According to r²SCAN+rVV10, WOBr3 (space group P-1) has an energy above competing phases of -15 meV/atom.

At the GGA-PBEsol level, molybdenum phosphide (MoP) (space group P$\bar{6}$m2) shows a lowest optical phonon at the zone centre (negative if imaginary) of 410.5 cm⁻¹, a resistivity from phonons at 300 K (in the basal plane) of 11.49 μΩ cm, a resistivity from phonons at 300 K (along c) of 8.301 μΩ cm, an electron-phonon coupling constant λ of 0.266 and an electrons' mean free path at 300 K of 11.23 nm.

At the LDA level, NbCrMo$_4$N$_6$ (space group P3m1) (remark: doubtful: it includes the strain energy of another functional's geometry) shows a formation energy of -1.1 eV/atom.

According to r²SCAN, LiPd4H5 (space group I4/m) has a magnetic moment of 0.0 μB/atom.

At the LDA level, GaAlSb$_2$ (space group R3m) shows a calculated smallest direct gap of 0.317 eV.

According to r²SCAN, Mo5Ge3C (space group P63/mcm) has a density of 9.34 g/cm³, an energy above competing phases of 78 meV/atom, a cohesive energy of 5.34 eV/atom and a states at Fermi level of 0.65 per eV per atom.

In the lab, unstrained SiO2 (amorphous) shows a band gap of 8.9 eV (approximate). At the GGA-PBE level, β-cristobalite SiO2 (space group I-42d) (-3% biaxial strain in the (001) plane) shows a calculated band gap of 6.0 eV.

At the GGA-PBEsol level, ScAlN$_2$ (space group P3m1) (+2.4% biaxial strain in the (0001) plane) shows a lowest optical phonon at the zone centre (negative if imaginary) of 236.5 cm⁻¹.

At the GGA-PBEsol level, magnesium germanium nitride (MgGeN$_2$) (space group R3m) (+1.2% biaxial strain in the (0001) plane) shows an elastic constant C44 of 54.73 GPa, an energy relative to the unstrained cell of 3.234 meV/atom, a mean in-plane stress, positive in tension of 3.766 GPa, a Poisson's ratio (Hill average) of 0.272, a longitudinal speed of sound in a polycrystal of 7.170 km/s and a transverse speed of sound in a polycrystal of 4.012 km/s.

Experiment gives unstrained TaCo3 (R-3m) a volume of 12.21 Å³/atom (diffraction). At the GGA-PBE level, TaCo$_3$ (space group R$\bar{3}$m) (+4.5% uniaxial strain along [0001]) shows a volume of 12 Å³/atom.

According to r²SCAN+U, CsCoMoCl6 (space group F-43m) has a density of 3.38 g/cm³ and an energy above competing phases of 149 meV/atom.

According to GGA-PBEsol, Eu$_3$Rh$_8$B$_6$ (space group Fmmm) has a PBEsol gap of the bands other than f, at the valence in the Hubbard-I limit of 0.0 eV.